DFT results

Calculations on monoclinic Ce2 Rb3 S6 Tb1 in C2/m, no. 12 with r²SCAN+rVV10 yield a cell volume per atom of 28.8 Å3/atom. Calculations on NiCoSnS4 in P4122 (no spin) with r²SCAN+rVV10 yield a cell volume per atom of 17.0 Å3/atom. With DFT (r2SCAN), we obtain for orthorhombic tantalum hemicarbide in Pbcn, no. 60 a cell volume per atom of 13.8 Å3/atom. As measured, Ta2C (P-3m1) has a volume of 13.77 Å³/atom (293 K, diffraction). Calculations on Al in Fm-3m with DFT (LDA) yield a cell volume per atom of 15.9 Å3/atom. Experiment gives Al (Fm-3m) a volume of 16.41 Å³/atom (diffraction). With DFT (r2SCAN), we obtain for orthorhombic Ni4 P4 Sr3 in Immm, no. 71 a cell volume per atom of 17.5 Å3/atom. With OFR2, we obtain for orthorhombic Ga1 La2 Pd1 in Amm2, no. 38 (remark: doubtful: it relaxed to a cell whose proportions differ from the given one's by over 8%) a cell volume per atom of 25.8 Å3/atom. With rVV10, we obtain for triclinic In6 S2 Se1 Te3 in P1, no. 1 a cell volume per atom of 30.3 Å3/atom. With DFT (r2SCAN), we obtain for tetragonal Ga1 In1 Sc1 Y1 in P4mm, no. 99 a cell volume per atom of 22.5 Å3/atom. With r²SCAN+D3(BJ)-ATM, we obtain for ZrTi2Se6 in R-3 a cell volume per atom of 23.3 Å3/atom. With DFT (r2SCAN), we obtain for orthorhombic beryllium hydride in Pnma, no. 62 a cell volume per atom of 9.7 Å3/atom. When BeH2 (Ibam) is measured, the volume is 8.09 Å³/atom (diffraction). With DFT (r2SCAN), we obtain for cubic Bi4 Ni3 Zr3 in I-43d, no. 220 a cell volume per atom of 20.2 Å3/atom. Calculations on rhombohedral strontium zinc oxide in R-3m, no. 166 ((0001) biaxial strain, ε = -1.2%) with DFT (r2SCAN) yield a cell volume per atom of 18.6 Å3/atom. In experiments on unstrained SrZnO2 (Pnma), the volume is 13.90 Å³/atom (diffraction).